Simulation summary

r²SCAN predicts that ordered Sc<sub>0.75</sub>In<sub>0.25</sub>N in Pm-3m, No. 221 (-1% uniaxial deformation along [111]) has a volume of 11.7 Å³ per atom.
optB88-vdW predicts that BaCl<sub>2</sub> in P-62m, No. 189 has a volume of 29.8 Å³ per atom. As measured, BaCl2 (Fm-3m) has a volume of 32.95 Å³/atom (diffraction).
r²SCAN gives AlGa<sub>5</sub>Ru<sub>6</sub> in Cmmm, No. 65 a volume of 13.4 Å³ per atom.
r²SCAN+rVV10 predicts that NpK<sub>2</sub>Br<sub>2</sub>Cl<sub>4</sub> in C2/m, No. 12 has a volume of 31.2 Å³ per atom.
r²SCAN+rVV10 gives C9H11NOS in P-1 a volume of 9.3 Å³ per atom. Experiment gives C9H11NOS (P-1) a volume of 10.15 Å³/atom (296 K, diffraction).
r²SCAN predicts that Pt<sub>8</sub>Ti in I4/mmm, No. 139 has a volume of 15.2 Å³ per atom. Experimentally, Pt8Ti (I4/mmm) has a volume of 14.96 Å³/atom (diffraction).
HSE06 gives Pt<sub>2</sub>TiMgSr in I-4m2, No. 119 a volume of 21.1 Å³ per atom.
vdW-DF2 gives RuAl2 in Cmcm a volume of 14.7 Å³ per atom.
r²SCAN predicts that Sr2Ca6Ir in Fm-3m has a volume of 41.5 Å³ per atom.
LDA gives AlAsSiSe in P3m1, No. 156 (-1% uniaxial deformation along [11-20]) a volume of 23.0 Å³ per atom.
PET-OMAD-S (machine-learned potential) gives Ca2SnSe3 in Immm a volume of 25.9 Å³ per atom.
r²SCAN+rVV10 predicts that GaBa<sub>2</sub>GeN in P2<sub>1</sub>/m, No. 11 has a volume of 26.6 Å³ per atom. Experimentally, it has a volume of 26.90 Å³/atom (diffraction).
SCAN+rVV10 predicts that Au<sub>3</sub>Nb<sub>4</sub> in P6/mmm, No. 191 has a volume of 17.3 Å³ per atom.
r²SCAN gives LiBO<sub>2</sub> in Pna2<sub>1</sub>, No. 33 a volume of 7.2 Å³ per atom. Experiment gives LiBO2 (P21/c) a volume of 9.26 Å³/atom (diffraction).
r²SCAN predicts that Ir<sub>2</sub>Ti in Cmmm, No. 65 has a volume of 14.5 Å³ per atom.
BEEF-vdW predicts that TiSiC<sub>2</sub> in P-4m2, No. 115 (at a pressure of 1.5 GPa) has a volume of 11.8 Å³ per atom.
GGA-PBEsol gives NaAuBaTe2 in P2/c a volume of 34.5 Å³ per atom.
r²SCAN+rVV10 gives Ca4Sb2O in P21/m a volume of 27.6 Å³ per atom. Experimentally, Ca4Sb2O (I4/mmm) has a volume of 25.53 Å³/atom (diffraction).
r²SCAN predicts that ZnHgMg<sub>2</sub>S<sub>4</sub> in Pmn2<sub>1</sub>, No. 31 has a volume of 22.6 Å³ per atom.
r²SCAN predicts that V2RuB2 in P4/mbm has a volume of 9.9 Å³ per atom.
r²SCAN+rVV10 predicts that InSbTe<sub>2</sub> in P4/mmm, No. 123 has a volume of 30.4 Å³ per atom.
r²SCAN+U gives WMg<sub>2</sub>Na<sub>3</sub>O<sub>6</sub> in C2/m, No. 12 a volume of 10.9 Å³ per atom.
r²SCAN gives ZnNi<sub>2</sub>Si<sub>2</sub> in P-3m1, No. 164 a volume of 12.5 Å³ per atom.
GGA-PBEsol predicts that In<sub>4</sub>Cu<sub>6</sub>AgAu in P3m1, No. 156 has a volume of 15.6 Å³ per atom.